Simulation summary

compound  space group  case  theory  mean atomic volume [Å3/atom]  measured
Pd9PtGa2  P4/mmm  -  DFT-r2SCAN  15  -
orthorhombic Au3 P1 Se4  Pmn2$_{1}$  -  PET-OMAD-S (machine-learned potential)  23  -
orthorhombic Ba2 Ge1 P4 Si1  Cmc2$_{1}$  -  DFT-r2SCAN  27  -
orthorhombic Pb3 Se3 Sn1 Te1  Amm2  biaxially strained by -1% in the (001) plane  DFT-r2SCAN  30  -
orthorhombic Hf2 Ni1 O6 Sr1  Pmn2$_{1}$  -  r2SCAN+U  12  -
orthorhombic Ba1 Ca1 O6 Ti2  Amm2  -  DFT-r2SCAN  13  -
Bi2FeO(SeO3)2Cl3  P21/m  -  r2SCAN+U+rVV10  17  volume 16.77 Å³/atom (90 K, diffraction)
FrHgPo  Immm  -  r2SCAN+rVV10  44  -
monoclinic Br2 O2 Sr2 Zn1  C2/m  biaxially strained by +0.5% in the (100) plane  MACE-MPA-0 (machine-learned potential)  23  -
monoclinic Al2 In3 La1 Te6  Cm  -  DFT (LDA)  29  -
tetragonal Ca4 Sc1 Zn5  P4/mmm  -  DFT-r2SCAN  23  -
AgCu2Al4  R-3m  at 8 GPa  PET-OMAD-S (machine-learned potential)  14  -